Simulation summary

| crystal | space group | system | functional | remark | result | experiment |
|---|---|---|---|---|---|---|
| K2Ni2Mo3O12 | #14 | - | r²SCAN+U shifted to the HSE06 gap | - | refractive index at long wavelengths 1.92; electronic permittivity 3.69; refractive index at 589 nm 1.97; birefringence at long wavelengths 0.027; birefringence at 589 nm 0.030; Abbe number 26 | - |
| ilmenite-type manganese metastannate | #148 | - | r²SCAN+U | - | hole mass (in the ab plane) 6.5 m_e; hole mass (along c) 2.1 m_e | - |
| CsLiPbCl6 | #149 | - | r²SCAN+rVV10 | - | field gradient Vzz (Cs) -7.22 ×10²¹ V/m²; field gradient's asymmetry (Cs) 0.00; quadrupole coupling size (Cs) 0.599 MHz; highest NQR line (Cs) 0.128 MHz; field gradient Vzz (Li) 0.00 ×10²¹ V/m²; field gradient Vzz (Pb) -0.49 ×10²¹ V/m² | - |
| ScTiCu4Ga2 | P4/mmm | - | DFT-r2SCAN | - | absorption of a small sphere in water (400 to 700 nm) 13 μm²/μm³; absorption of a small sphere in water (700 to 1350 nm) 6.6 μm²/μm³ | - |
| Pd2ZnIn | #225 | - | DFT-r2SCAN | - | wavelength (dip in reflectance) 410 nm; reflectance (dip in reflectance) 30 % | - |
| Y3Mg3CuSn2 | #189 | - | DFT-r2SCAN | - | computed band gap 0.00 eV | - |
| Li4YSbO6 | C2 | - | DFT-r2SCAN | - | r2SCAN gap without the coupling 4.17 eV | - |
| Fr2MnPo2 | Ibam | - | r²SCAN+rVV10 | - | computed band gap 1.61 eV | - |
| Co3Sn2Si6 | #12 | without spin polarization | DFT-r2SCAN | - | formation energy -0.27 eV per atom | - |
| Cd2(BO3)F | #62 | - | DFT-r2SCAN | - | electron mass (along c) 0.39 m_e; electron mass (along a) 0.40 m_e; electron mass (along b) 0.42 m_e | - |
| CuInW2O8 | #15 | Mg_In | r²SCAN with HSE06 band edges | - | transition level above valence band (0/-1) 0.09 eV | - |
| CaPtGe2 | #71 | - | HSE06 + spin-orbit coupling | - | undoped Seebeck coefficient with scattering by density of states (300 K) -5 μV/K; undoped Seebeck coefficient with scattering by density of states (600 K) -9 μV/K; undoped Seebeck coefficient with scattering by density of states (900 K) -10 μV/K | - |
| Zn2InAs2 | #164 | - | DFT-r2SCAN | - | elastic constant (C11) 107 GPa; elastic constant (C12) 53.8 GPa; elastic constant (C13) 32.4 GPa; elastic constant (C33) 96.0 GPa; elastic constant (C44) 17.5 GPa; elastic constant (C14) -5.5 GPa | - |
| Pd8Ga2Al | #71 | - | DFT-r2SCAN | - | interband ε2 (3 eV) 10; interband ε2 (5 eV) 5.0 | - |
| Os3IrSi4 | #146 | - | DFT-r2SCAN | the magnetic order is undecided | magnetic moment 0.11 μB per atom | - |
| CoNb2(P2O7)3 | #14 | - | r²SCAN+U | - | other spins edge below the valence band top 0.67 eV; other spins edge above the conduction band bottom 0.02 eV | - |
| K5(CN2)3 | #229 | - | DFT-r2SCAN | - | formation energy -0.47 eV per atom | - |
| Al5PtPd2 | I4/mmm | - | rev-vdW-DF2 | - | formation energy -0.66 eV per atom | - |
| LaAuGa5 | #123 | - | DFT-r2SCAN | - | plasma frequency 5.33 eV; rms Fermi velocity 7.84 ×10⁵ m/s; resistivity times mean free path 14.5 ×10⁻¹⁶ Ω m²; lowest plasma frequency 4.10 eV; highest plasma frequency 5.85 eV; resistivity times mean free path along best axis 12.3 ×10⁻¹⁶ Ω m² | - |
| Mg2RhSn2 | #12 | - | DFT-r2SCAN | - | states at the Fermi level per eV per atom of its element (Rh 4d) 0.42; states at the Fermi level per eV per atom of its element (Sn 5s) 0.040; states at the Fermi level per eV per atom of its element (Sn 5p) 0.48 | - |
| Zr6RuIr | #139 | Mössbauer hyperfine parameters of 99Ru | DFT-r2SCAN | - | isomer shift against Ru metal (Ru) -0.10 mm/s; quadrupole coupling (Ru) -0.21 mm/s; field gradient Vzz (Ru) -2.66 ×10²¹ V/m²; field gradient's asymmetry (Ru) 0.00 | - |
| Na2Rh2TiO6 | #12 | - | r²SCAN shifted to the HSE06 gap | - | refractive index at long wavelengths 2.22; electronic permittivity 4.94; refractive index at 589 nm 2.33; birefringence at long wavelengths 0.392; birefringence at 589 nm 0.480; Abbe number 14 | - |
| Y2CuGa | - | slab model of the (110) surface, ca. 7 Å thick, outermost gallium exchanged for gold | SOGGA | - | work function 3.33 eV | - |
| C7H3N4I | #4 | - | r²SCAN+rVV10 | - | volume 12.9 Å³ per atom | volume = 13.22 Å³/atom (100 K, diffraction) |
| Sc3CdC | Pm-3m | (100) surface | DFT-r2SCAN | - | surface energy 1.28 J/m² | - |
| Ni3(SeO3)3·H2O | #2 | - | r²SCAN+U | - | Curie Weiss temperature -44 K | Curie-Weiss temperature = -85 K (from a fit above 100 K, by magnetic susceptibility) |
| GePo3O8 | #206 | - | DFT-HSE06 | - | volume 13.0 Å³ per atom | - |
| Ba3SrNb2O9 | #164 | - | SCAN0 | - | computed smallest direct gap 5.672 eV | - |
| Fe6GaGe | P4/mmm | - | DFT-r2SCAN | - | reflectance (450 nm) 51 %; reflectance (550 nm) 52 %; reflectance (633 nm) 53 %; reflectance (650 nm) 52 % | - |
| Zr4Al2S | #12 | - | DFT-r2SCAN | - | bulk modulus 119 GPa | - |
| NaCl-type yttrium antimonide | - | - | PET-OMAD-S (machine-learned potential) | - | shear modulus (Hill average) 35.28 GPa; Young's modulus (Hill average) 90.24 GPa; elastic constant C11 160.8 GPa; elastic constant C12 21.62 GPa; elastic constant C44 21.56 GPa; highest zone-centre vibration of the computed cell 169.2 cm⁻¹ | - |
| SrBr3 | #2 | - | DFT-r2SCAN | - | lattice constant a 5.716 Å; lattice constant b 7.130 Å; lattice constant c 8.142 Å; density 3.771 g/cm³; mean distance to the nearest neighbour 2.880 Å | - |